formula & symmetry & case & theory & result & experiment \\
\hline
AlZn3Ca & I4mm, no. 107 & - & r2SCAN & E_hull 56 meV per atom; energy of cohesion 2.27 eV per atom; total density of states (TDOS) at E_F 0.39 per eV per atom; γ_band 4.60 mJ/(mol K²); crystallographic density D_x 4.59 g/cc & - \\
Cu6SrP2 & P4/mmm, no. 123 & - & r2SCAN & C_V at 50 K 71.1 J/(mol K); C_V at 100 K 142.2 J/(mol K); C_V at 200 K 194.4 J/(mol K); C_V at 298 K 209.7 J/(mol K); C_V at 600 K 220.5 J/(mol K); C_V at 1000 K 223.2 J/(mol K) & - \\
Ni8Ca3LiO16 & P1, no. 1 & - & r2SCAN, harmonic & edge wavenumber ratio ν_high/ν_low for the first gap in the r2SCAN lattice vibration spectrum (1 in the absence of a gap) 1; DFT-r2SCAN zero point energy 67.6 meV per atom; vibrational entropy S_vib at 298 K (r2SCAN) 462 J/(mol K); volumetric heat capacity at 298 K in the harmonic approximation (r2SCAN) 3.35 MJ/(m³·K) & - \\
In3Ag2PtLa3 & P-62m, no. 189 & - & r2SCAN & E_hull 51 meV per atom; energy of cohesion 4.07 eV per atom; total density of states (TDOS) at E_F 0.67 per eV per atom; γ_band 14.13 mJ/(mol K²); crystallographic density D_x 8.54 g/cc; ΔE_f with SOC -0.686 eV per atom & - \\
Zn3AuRhNiZr3 & P-6, no. 174 & - & r2SCAN & E_hull 8 meV per atom; energy of cohesion 4.45 eV per atom; total density of states (TDOS) at E_F 0.54 per eV per atom; γ_band 11.52 mJ/(mol K²); crystallographic density D_x 9.11 g/cc; ΔE_f with SOC -0.574 eV per atom & - \\
RuNp3Rb2O12 & R-3m, no. 166 & - & r2SCAN & E_hull 55 meV per atom; energy of cohesion 5.62 eV per atom; total density of states (TDOS) at E_F 0.08 per eV per atom; γ_band 3.6 mJ/(mol K²); crystallographic density D_x 6.25 g/cc; ΔE_f with SOC -2.613 eV per atom & - \\
Ti3PO & Cmcm, no. 63 & - & r2SCAN & E_hull 0.0 meV per atom; energy of cohesion 5.89 eV per atom; total density of states (TDOS) at E_F 0.53 per eV per atom; γ_band 6.25 mJ/(mol K²); crystallographic density D_x 5.03 g/cc & - \\
Cu3Ni2La3 & Cmcm, no. 63 & - & r2SCAN & E_hull 7 meV per atom; energy of cohesion 4.32 eV per atom; total density of states (TDOS) at E_F 0.67 per eV per atom; γ_band 12.64 mJ/(mol K²); crystallographic density D_x 7.11 g/cc & - \\
BaOHBr & Pnma, no. 62 & - & r2SCAN & C_V at 50 K 35.2 J/(mol K); C_V at 100 K 54.4 J/(mol K); C_V at 200 K 73.2 J/(mol K); C_V at 298 K 81.6 J/(mol K); C_V at 600 K 88.8 J/(mol K); C_V at 1000 K 91.6 J/(mol K) & - \\
GaCu3Zr4 & Pmm2, no. 25 & - & r2SCAN & E_hull 55 meV per atom; energy of cohesion 4.92 eV per atom; total density of states (TDOS) at E_F 0.89 per eV per atom; γ_band 16.80 mJ/(mol K²); crystallographic density D_x 7.25 g/cc & - \\
GaInPd2Ti2 & P-6m2, no. 187 & - & r2SCAN & E_hull 39 meV per atom; energy of cohesion 4.36 eV per atom; total density of states (TDOS) at E_F 0.56 per eV per atom; γ_band 7.92 mJ/(mol K²); crystallographic density D_x 8.34 g/cc & - \\
Bi4In2Ca3 & Pnnm, no. 58 & - & r2SCAN+rVV10 & E_hull 4 meV per atom; energy of cohesion 3.13 eV per atom; total density of states (TDOS) at E_F 0.03 per eV per atom; γ_band 0.63 mJ/(mol K²); crystallographic density D_x 6.78 g/cc; ΔE_f with SOC -0.665 eV per atom & - \\
Na2Mg2AsP & P4mm & - & r2SCAN & vib. entropy (50 K) 18.0 J/(mol K); vib. entropy (100 K) 61.2 J/(mol K); vib. entropy (200 K) 136.2 J/(mol K); vib. entropy (298 K) 189.6 J/(mol K); vib. entropy (600 K) 289.8 J/(mol K); vib. entropy (1000 K) 365.4 J/(mol K) & - \\
In4Se3 & Pnnm, no. 58 & - & r2SCAN+rVV10 & vib. entropy (50 K) 65.1 J/(mol K); vib. entropy (100 K) 145.6 J/(mol K); vib. entropy (200 K) 252.0 J/(mol K); vib. entropy (298 K) 318.5 J/(mol K); vib. entropy (600 K) 438.9 J/(mol K); vib. entropy (1000 K) 527.8 J/(mol K) & - \\
Co2LaPN & Cmcm, no. 63 & - & r2SCAN & E_hull 157 meV per atom; energy of cohesion 5.17 eV per atom; total density of states (TDOS) at E_F 0.59 per eV per atom; γ_band 6.95 mJ/(mol K²); crystallographic density D_x 7.29 g/cc & - \\
LaYGa2O6 & R3 & - & a learned potential, harmonic, on a structure that the potential relaxed and DFT didn't & edge ratio ν_high/ν_low of the lowest-lying vibrational band gap predicted by an ML potential (1 for a gapless spectrum) 1.05; E_ZP (ML potential) 63.0 meV per atom; MLIP vibrational entropy S_vib at 298 K 201 J/(mol K) & - \\
AlZrRh2 & I4/mmm, no. 139 & - & r2SCAN & E_hull 0.0 meV per atom; energy of cohesion 6.08 eV per atom; total density of states (TDOS) at E_F 0.29 per eV per atom; γ_band 2.72 mJ/(mol K²); crystallographic density D_x 8.64 g/cc & - \\
Y4NSeS2 & P2/m, no. 10 & - & r2SCAN & E_hull 82 meV per atom; energy of cohesion 5.76 eV per atom; total density of states (TDOS) at E_F 0.36 per eV per atom; γ_band 6.72 mJ/(mol K²); crystallographic density D_x 5.24 g/cc & - \\
Zn2Pt2Rh2VNb & C222, no. 21 & - & PBEsol+DMFT & electronic specific-heat coefficient γ 18.304 mJ/(mol K²) & - \\
Nb8Ag & I4/mmm & -1% biaxial strain in the (001) plane & PBEsol+DMFT & electronic specific-heat coefficient γ 23.103 mJ/(mol K²) & - \\
Cu2(CH4N2S)(CN)2 & P21 & - & r2SCAN & C_V at 50 K 53 J/(mol K); C_V at 100 K 104 J/(mol K); C_V at 200 K 169 J/(mol K); C_V at 298 K 206 J/(mol K); C_V at 600 K 260 J/(mol K); C_V at 1000 K 294 J/(mol K) & - \\
BaZn2As2O8 & R-3, no. 148 & - & r2SCAN, harmonic, at constant volume & harmonic vibrational heat capacity at 298 K calculated with r2SCAN 247 J/(mol K) & - \\
NiPtB2 & I-4m2 & at 4.5 GPa & PBEsol+DMFT & electronic specific-heat coefficient γ 1.460 mJ/(mol K²) & - \\
MnPd9Al2 & P4/mmm & - & r2SCAN & E_hull 34 meV per atom; energy of cohesion 4.46 eV per atom; total density of states (TDOS) at E_F 0.78 per eV per atom; γ_band 22.1 mJ/(mol K²); crystallographic density D_x 10.11 g/cc & - \\
NbHfCN & R3m, no. 160 & - & PBEsol+DMFT & electronic specific-heat coefficient γ 3.372 mJ/(mol K²) & - \\
NbSrGe3 & P63/mmc, no. 194 & - & r2SCAN & E_hull 43 meV per atom; energy of cohesion 4.46 eV per atom; total density of states (TDOS) at E_F 0.26 per eV per atom; γ_band 3.10 mJ/(mol K²); crystallographic density D_x 6.23 g/cc & - \\
TiMoAl4 & Imma & (110) surface, 8.2 Å film & PBEsol+DMFT & electronic specific-heat coefficient γ 14.610 mJ/(mol K²) & - \\
PtK3H5 & P4/mbm, no. 127 & - & r2SCAN & vib. entropy (50 K) 37.8 J/(mol K); vib. entropy (100 K) 90.9 J/(mol K); vib. entropy (200 K) 163.8 J/(mol K); vib. entropy (298 K) 216.9 J/(mol K); vib. entropy (600 K) 330.3 J/(mol K); vib. entropy (1000 K) 429.3 J/(mol K) & - \\
BaMn2P2 & I4/mmm & - & r2SCAN & C_V at 50 K 34.0 J/(mol K); C_V at 100 K 72.0 J/(mol K); C_V at 200 K 105.0 J/(mol K); C_V at 298 K 115.0 J/(mol K); C_V at 600 K 122.0 J/(mol K); C_V at 1000 K 124.0 J/(mol K) & heat capacity 122.7 J/(mol K) (ThCr2Si2-type tetragonal, single crystal, 291 K, heat capacity) \\
La2MnNi3P4 & P-4m2 & - & r2SCAN & E_hull 38 meV per atom; energy of cohesion 4.91 eV per atom; total density of states (TDOS) at E_F 0.34 per eV per atom; γ_band 8.1 mJ/(mol K²); crystallographic density D_x 6.57 g/cc & - \\
ZrPo & P63/mmc & - & r2SCAN & E_hull 212 meV per atom; energy of cohesion 4.44 eV per atom; total density of states (TDOS) at E_F 0.33 per eV per atom; γ_band 1.58 mJ/(mol K²); crystallographic density D_x 9.53 g/cc; ΔE_f with SOC -0.389 eV per atom & - \\
Pu4Cs3Br12 & Immm, no. 71 & - & r2SCAN+rVV10 & E_hull 26 meV per atom; energy of cohesion 3.76 eV per atom; total density of states (TDOS) at E_F 0.61 per eV per atom; γ_band 27.4 mJ/(mol K²); crystallographic density D_x 5.08 g/cc; ΔE_f with SOC -1.862 eV per atom & - \\